Simulation summary

| crystal | space group | case | theory | work function [eV] | lab value |
|---|---|---|---|---|---|
| tetragonal YbSn(101) slab | P4/mmm | terminated by YbSn over YbSn | r²SCAN | 3.75 | - |
| cubic ScPtBi(111) slab | F-43m | terminated by Sc over Pt | r²SCAN | 3.43 | - |
| tetragonal NiAu(110) slab | P4/nmm | film thickness 8.0 Å | r²SCAN | 4.90 | - |
| monoclinic Ti$_5$N$_2$(112) slab | C2/c | - | r²SCAN | 4.07 | - |
| tetragonal CaPtCuSi$_2$(103) slab | I-4m2 | terminated by Cu over Si | r²SCAN | 3.82 | - |
| tetragonal Hf$_2$Pt$_3$Pd(110) slab | P4mm | film thickness 9.7 Å | r²SCAN | 4.40 | - |
| 1T-TaS$_2$ | - | atomically thin sheet, number of layers: 1 | vdW-DF-cx | 5.21 | TaS2 (P-3m1): work function 5.2 eV |
| orthorhombic NbAu(100) slab | Cmme | film thickness 3.6 Å | HSE06 | 4.20 | - |
| monoclinic Hf$_6$N$_5$(001) slab | C2/m | terminated by 2 N over 3 Hf | r²SCAN | 5.03 | - |
| tetragonal Fe$_6$GaSi(001) slab | P4/mmm | terminated by 2 Fe over FeSi | r²SCAN | 3.88 | - |
| tetragonal W$_2$MnB$_2$(100) slab | P4/mbm | terminated by B over W | r²SCAN | 4.65 | - |
| tetragonal Zr$_4$MnRh$_3$(110) slab | P4/mmm | film thickness 6.8 Å | r²SCAN | 3.87 | - |